DFT results

Formula  Symmetry  System  Theory  Remark  Result  observed
4H-ZnS  P63mc  at 300 K  r2SCAN  -  κL along a 32 W m⁻¹ K⁻¹; lattice thermal conductivity along the b axis 32 W m⁻¹ K⁻¹; lattice part of the thermal conductivity along c 30 W m⁻¹ K⁻¹  ZnS (F-43m): thermal conductivity = 27 W/(m K) (300 K); ZnS (wurtzite, P63mc): thermal conductivity = 27 W/(m K) (in the basal plane)
rhombohedral holmium oxide fluoride  -  temp. 600 K  r2SCAN  -  κL along a 3.8 W m⁻¹ K⁻¹; lattice thermal conductivity along the b axis 3.8 W m⁻¹ K⁻¹; lattice part of the thermal conductivity along c 2.6 W m⁻¹ K⁻¹  -
Sr2LaTaN4  Pmn21, No. 31  temp. 300 K  r2SCAN  -  lattice thermal conductivity κL 7.2 W m⁻¹ K⁻¹; isotopically pure κph 7.2 W m⁻¹ K⁻¹; lattice thermal conductivity including grain-boundary scattering (100 nm grains) 4.6 W m⁻¹ K⁻¹; lattice thermal diffusivity (D_lat) 4.1 mm²/s; isochoric heat capacity per unit volume 1.73 MJ/(m³ K); heat-capacity-weighted anharmonic phonon linewidth as a percentage of frequency 1.7  -
LaAlSe2  Pm, No. 6  temp. 600 K  r2SCAN  -  κL along a 2.4 W m⁻¹ K⁻¹; lattice thermal conductivity along the b axis 3.2 W m⁻¹ K⁻¹; lattice part of the thermal conductivity along c 2.7 W m⁻¹ K⁻¹  -
γ-dicalcium germanate  -  temp. 600 K  r2SCAN  -  κL along a 2.6 W m⁻¹ K⁻¹; lattice thermal conductivity along the b axis 4.0 W m⁻¹ K⁻¹; lattice part of the thermal conductivity along c 4.1 W m⁻¹ K⁻¹  -
BTe  R-3m, No. 166  temp. 600 K  r2SCAN+rVV10  -  κL along a 37 W m⁻¹ K⁻¹; lattice thermal conductivity along the b axis 37 W m⁻¹ K⁻¹; lattice part of the thermal conductivity along c 1.4 W m⁻¹ K⁻¹  -
BaSr3Sn2  Pmc21  at 600 K  r2SCAN  -  κL along a 0.48 W m⁻¹ K⁻¹; lattice thermal conductivity along the b axis 0.51 W m⁻¹ K⁻¹; lattice part of the thermal conductivity along c 0.47 W m⁻¹ K⁻¹  -
Cu8O7  Cm, No. 8  temp. 600 K  r2SCAN  -  κL along a 3.6 W m⁻¹ K⁻¹; lattice thermal conductivity along the b axis 5.5 W m⁻¹ K⁻¹; lattice part of the thermal conductivity along c 3.4 W m⁻¹ K⁻¹  -
Tl3Sc3PaS8  R-3m, No. 166  temp. 600 K  r2SCAN+rVV10  -  κL along a 0.85 W m⁻¹ K⁻¹; lattice thermal conductivity along the b axis 0.85 W m⁻¹ K⁻¹; lattice part of the thermal conductivity along c 0.36 W m⁻¹ K⁻¹  -
Sr6N2Te3  I4/mmm  at 300 K  r2SCAN+rVV10  -  κL along a 2.5 W m⁻¹ K⁻¹; lattice thermal conductivity along the b axis 2.5 W m⁻¹ K⁻¹; lattice part of the thermal conductivity along c 1.3 W m⁻¹ K⁻¹  -
Ba3Hf2ZrO9  P-3m1, No. 164  temp. 300 K  r2SCAN  -  κL along a 6.0 W m⁻¹ K⁻¹; lattice thermal conductivity along the b axis 6.0 W m⁻¹ K⁻¹; lattice part of the thermal conductivity along c 5.7 W m⁻¹ K⁻¹  -
A15 V3Au  -  temp. 600 K  r2SCAN  metallic, and in good metals electrons carry most of the heat; the lattice part leaves out scattering by electrons, so may be too high  lattice thermal conductivity κL 13 W m⁻¹ K⁻¹; isotopically pure κph 13 W m⁻¹ K⁻¹; lattice thermal conductivity including grain-boundary scattering (100 nm grains) 8.5 W m⁻¹ K⁻¹; lattice thermal diffusivity (D_lat) 4.5 mm²/s; isochoric heat capacity per unit volume 2.79 MJ/(m³ K); heat-capacity-weighted anharmonic phonon linewidth as a percentage of frequency 0.56  -
LaScTeO6  P-31c, No. 163  temp. 600 K  r2SCAN  -  κL along a 3.2 W m⁻¹ K⁻¹; lattice thermal conductivity along the b axis 3.2 W m⁻¹ K⁻¹; lattice part of the thermal conductivity along c 2.6 W m⁻¹ K⁻¹  -
CoMn2TiO6  R3, No. 146  temp. 300 K  r2SCAN+U  -  lattice thermal conductivity κL 8.3 W m⁻¹ K⁻¹; isotopically pure κph 8.3 W m⁻¹ K⁻¹; lattice thermal conductivity including grain-boundary scattering (100 nm grains) 5.3 W m⁻¹ K⁻¹; lattice thermal diffusivity (D_lat) 2.7 mm²/s; isochoric heat capacity per unit volume 3.09 MJ/(m³ K); heat-capacity-weighted anharmonic phonon linewidth as a percentage of frequency 1.8  -
MnSbS2Br  C2/m  at 300 K  r2SCAN+rVV10  -  κL along a 1.1 W m⁻¹ K⁻¹; lattice thermal conductivity along the b axis 2.3 W m⁻¹ K⁻¹; lattice part of the thermal conductivity along c 1.2 W m⁻¹ K⁻¹  -
LaPtO3  Pbcm, No. 57  temp. 300 K  r2SCAN  -  lattice thermal conductivity κL 4.7 W m⁻¹ K⁻¹; isotopically pure κph 4.8 W m⁻¹ K⁻¹; lattice thermal conductivity including grain-boundary scattering (100 nm grains) 3.3 W m⁻¹ K⁻¹; lattice thermal diffusivity (D_lat) 2.1 mm²/s; isochoric heat capacity per unit volume 2.26 MJ/(m³ K); heat-capacity-weighted anharmonic phonon linewidth as a percentage of frequency 2.4  -
kyanite-type Al2GeO5  -  temp. 600 K  r2SCAN  -  lattice thermal conductivity κL 9.6 W m⁻¹ K⁻¹; isotopically pure κph 9.6 W m⁻¹ K⁻¹; lattice thermal conductivity including grain-boundary scattering (100 nm grains) 6.4 W m⁻¹ K⁻¹; lattice thermal diffusivity (D_lat) 2.5 mm²/s; isochoric heat capacity per unit volume 3.78 MJ/(m³ K); heat-capacity-weighted anharmonic phonon linewidth as a percentage of frequency 2.0  -
Ga2SiTe  I-42d, No. 122  temp. 300 K  r2SCAN+rVV10  -  lattice thermal conductivity κL 12 W m⁻¹ K⁻¹; isotopically pure κph 13 W m⁻¹ K⁻¹; lattice thermal conductivity including grain-boundary scattering (100 nm grains) 5.4 W m⁻¹ K⁻¹; lattice thermal diffusivity (D_lat) 8.2 mm²/s; isochoric heat capacity per unit volume 1.49 MJ/(m³ K); heat-capacity-weighted anharmonic phonon linewidth as a percentage of frequency 0.59  -
NiRhTeO6  P42nm, No. 102  temp. 600 K  r2SCAN+U  -  κL along a 11 W m⁻¹ K⁻¹; lattice thermal conductivity along the b axis 11 W m⁻¹ K⁻¹; lattice part of the thermal conductivity along c 15 W m⁻¹ K⁻¹  -
tetragonal cadmium diphosphide  -  temp. 600 K  r2SCAN  -  lattice thermal conductivity κL 3.8 W m⁻¹ K⁻¹; isotopically pure κph 3.9 W m⁻¹ K⁻¹; lattice thermal conductivity including grain-boundary scattering (100 nm grains) 1.7 W m⁻¹ K⁻¹; lattice thermal diffusivity (D_lat) 2.2 mm²/s; isochoric heat capacity per unit volume 1.71 MJ/(m³ K); heat-capacity-weighted anharmonic phonon linewidth as a percentage of frequency 2.7  -
LiMoO2  R-3m, No. 166  temp. 600 K  r2SCAN+U  -  κL along a 4.0 W m⁻¹ K⁻¹; lattice thermal conductivity along the b axis 4.0 W m⁻¹ K⁻¹; lattice part of the thermal conductivity along c 2.4 W m⁻¹ K⁻¹  -
YMnInSe3  P21/m, No. 11  temp. 300 K  r2SCAN+rVV10  -  κL along a 0.42 W m⁻¹ K⁻¹; lattice thermal conductivity along the b axis 1.0 W m⁻¹ K⁻¹; lattice part of the thermal conductivity along c 0.49 W m⁻¹ K⁻¹  -
AgCd2GaSe2S2  Cm  at 300 K  r2SCAN+rVV10  -  lattice thermal conductivity κL 0.97 W m⁻¹ K⁻¹; isotopically pure κph 0.98 W m⁻¹ K⁻¹; lattice thermal conductivity including grain-boundary scattering (100 nm grains) 0.77 W m⁻¹ K⁻¹; lattice thermal diffusivity (D_lat) 0.62 mm²/s; isochoric heat capacity per unit volume 1.58 MJ/(m³ K); heat-capacity-weighted anharmonic phonon linewidth as a percentage of frequency 4.2  -
ZnMn2O6  P-31m, No. 162  temp. 300 K  r2SCAN+U  metallic, and in good metals electrons carry most of the heat; the lattice part leaves out scattering by electrons, so may be too high  lattice thermal conductivity κL 6.9 W m⁻¹ K⁻¹; isotopically pure κph 6.9 W m⁻¹ K⁻¹; lattice thermal conductivity including grain-boundary scattering (100 nm grains) 4.9 W m⁻¹ K⁻¹; lattice thermal diffusivity (D_lat) 2.1 mm²/s; isochoric heat capacity per unit volume 3.23 MJ/(m³ K); heat-capacity-weighted anharmonic phonon linewidth as a percentage of frequency 2.3  -
CaMn2Bi2  P-3m1  at 300 K  r2SCAN+rVV10  -  κL along a 4.7 W m⁻¹ K⁻¹; lattice thermal conductivity along the b axis 4.7 W m⁻¹ K⁻¹; lattice part of the thermal conductivity along c 4.5 W m⁻¹ K⁻¹  -
Zn2AlCr3Se8  R-3m  at 300 K  r2SCAN  -  κL along a 12 W m⁻¹ K⁻¹; lattice thermal conductivity along the b axis 12 W m⁻¹ K⁻¹; lattice part of the thermal conductivity along c 11 W m⁻¹ K⁻¹  -
Ba3NiSb2O9  P63/mmc  at 600 K  r2SCAN+U  -  κL along a 1.4 W m⁻¹ K⁻¹; lattice thermal conductivity along the b axis 1.4 W m⁻¹ K⁻¹; lattice part of the thermal conductivity along c 1.4 W m⁻¹ K⁻¹  -
BiMnInO6  P-31c, No. 163  temp. 300 K  r2SCAN+U  -  κL along a 11 W m⁻¹ K⁻¹; lattice thermal conductivity along the b axis 11 W m⁻¹ K⁻¹; lattice part of the thermal conductivity along c 9.6 W m⁻¹ K⁻¹  -
Al2WO6  P42/mnm, No. 136  temp. 600 K  r2SCAN  -  lattice thermal conductivity κL 6.3 W m⁻¹ K⁻¹; isotopically pure κph 6.3 W m⁻¹ K⁻¹; lattice thermal conductivity including grain-boundary scattering (100 nm grains) 4.8 W m⁻¹ K⁻¹; lattice thermal diffusivity (D_lat) 1.6 mm²/s; isochoric heat capacity per unit volume 3.86 MJ/(m³ K); heat-capacity-weighted anharmonic phonon linewidth as a percentage of frequency 3.5  -
CuZnF4  C2/c, No. 15  temp. 300 K  r2SCAN  -  κL along a 3.5 W m⁻¹ K⁻¹; lattice thermal conductivity along the b axis 1.7 W m⁻¹ K⁻¹; lattice part of the thermal conductivity along c 3.2 W m⁻¹ K⁻¹  -
BaZn2Sb2  Pnma, No. 62  temp. 300 K  r2SCAN+rVV10  -  lattice thermal conductivity κL 1.5 W m⁻¹ K⁻¹; isotopically pure κph 1.5 W m⁻¹ K⁻¹; lattice thermal conductivity including grain-boundary scattering (100 nm grains) 1.2 W m⁻¹ K⁻¹; lattice thermal diffusivity (D_lat) 1.0 mm²/s; isochoric heat capacity per unit volume 1.47 MJ/(m³ K); heat-capacity-weighted anharmonic phonon linewidth as a percentage of frequency 2.2  thermal conductivity = 1.6 W/(m K) (295 K, less the electrons' part, room-temperature lattice thermal conductivity)
PbCl2-type barium chlorobromide  Pnma, No. 62  temp. 300 K  r2SCAN+rVV10  -  κL along a 0.78 W m⁻¹ K⁻¹; lattice thermal conductivity along the b axis 0.86 W m⁻¹ K⁻¹; lattice part of the thermal conductivity along c 0.54 W m⁻¹ K⁻¹  -